Computed values

[r2SCAN+U] Y3NiO6 (P21/c): net magnetization = 0.00 Bohr magnetons per atom
[r²SCAN] CoB (Pnma), +3% biaxial strain in the (010) plane: a-axis lattice constant = 5.267 angstrom, b-axis length = 2.965 angstrom, unit-cell parameter c = 3.998 angstrom, ρ = 7.420 g cm⁻³, average nearest-neighbor distance = 1.956 angstrom, minimum first-shell coordination distance d_min of B = 1.813 angstrom [measured: CoB (Pnma): a = 5.25, b = 3.042, c = 3.956 Å (powder X-ray diffraction, on the paper's own axes); unstrained CoB (Pnma): density 7.25 g/cm³ (291 K)]
[r2SCAN+rVV10] HgMn3Se3Te (P3m1), spins alternating (11-20) planes: cell volume per atom = 27.0 Å3/atom
[LDA] Cr3PtN (Pm-3m) (remark: not the ground state; doubtful): calculated E_g = 0.00 eV
[SevenNet-0+D3(BJ) (machine-learned potential)] LuScGe2O7 (C2): lowest ω_opt(Γ) (< 0 if imaginary) = 70.61 cm^-1
[PET-OMat-S (machine-learned potential)] In5BAs2Sb4 (P3m1): lowest ω_opt(Γ) (< 0 if imaginary) = 10.45 cm^-1
[r²SCAN] Ag4Zn (I4/m): elastic stiffness C16 = -16.6 GPa
[r2SCAN+rVV10] C9H6O4Zn (P2_1/c): n(Zn 3d) per atom summed over filled states = 9.9, VBM-referenced center of mass of the occupied Zn 3d partial DOS = -4.75 eV, n(H 1s) per atom summed over filled states = 0.7, VBM-referenced center of mass of the occupied H 1s partial DOS = -4.96 eV, n(C 2p) per atom summed over filled states = 2.6, VBM-referenced center of mass of the occupied C 2p partial DOS = -4.66 eV
[r²SCAN] WMo2MnB4 (Amm2): real part of the dielectric constant at a wavelength of 633 nm = -0.12, absorptive part ε_2 of the complex permittivity for 633 nm light = 27
[r2SCAN+rVV10] LiSrGdSe3 (C2/m): hull distance = 10 meV per atom, cohesion energy = 4.73 eV atom⁻¹, ρ = 5.29 g cm⁻³
[PBEsol] Mn3Pt (Pm-3m): a-axis lattice constant = 3.592 angstrom, ρ = 12.89 g cm⁻³, average nearest-neighbor distance = 2.540 angstrom
[r²SCAN] Ir3Au2In8 (Cmmm): maximum ρλ over the transport axes = 20.0 ×10⁻¹⁶ Ω m²